First-principles data

crystal  space group  method  molar heat capacity Cp at 300 K using the PBEsol functional [J/(mol K)]  experiment
MgAl2S4  #121  PBEsol, quasi-harmonic to first order, at constant pressure  149.1  -
Ce4PdTl12  Im-3m  PBEsol, quasi-harmonic to first order, at constant pressure, with the electrons' part, if any  454  -
HoPd2Pb  #225  PBEsol, quasi-harmonic to first order, at constant pressure, with the electrons' part, if any  104.8  -
YAlTeO6  #149  PBEsol, quasi-harmonic to first order, at constant pressure  162.9  -
Fe4ZnB4  #115  PBEsol, quasi-harmonic to first order, at constant pressure, with the electrons' part, if any  171.9  -
TaTc  #221  PBEsol, quasi-harmonic to first order, at constant pressure  47.4  -
tetragonal PdO  P42/mmc  PBEsol, quasi-harmonic to first order, at constant pressure  39.2  heat capacity 31.4 J/(mol K) (298 K)
calcite-type GaBO3  -  PBEsol, quasi-harmonic to first order, at constant pressure  78.0  -
Ba2Cu3P4  Ibam  PBEsol, quasi-harmonic to first order, at constant pressure, with the electrons' part, if any  215.1  -
ThRuSi3  #107  PBEsol, quasi-harmonic to first order, at constant pressure, with the electrons' part, if any  113.5  -
Li6Mg4O7  #166  PBEsol, quasi-harmonic to first order, at constant pressure  311  -
ThGe  Fm-3m  PBEsol, quasi-harmonic to first order, at constant pressure  49.2  -
rocksalt HoBi  -  PBEsol, quasi-harmonic to first order, at constant pressure, with the electrons' part, if any  50.0  -
CaCN2  #166  PBEsol, quasi-harmonic to first order, at constant pressure, with the electrons' part, if any  69.2  heat capacity 83.2 J/(mol K) (F5_1, 298 K)
B1 RbCl  -  PBEsol, quasi-harmonic to first order, at constant pressure  51.8  heat capacity 52.4 J/(mol K) (298.15 K, evaluated compilation)
Ba7Sr  Cmmm  PBEsol, quasi-harmonic to first order, at constant pressure, with the electrons' part, if any  208.0  -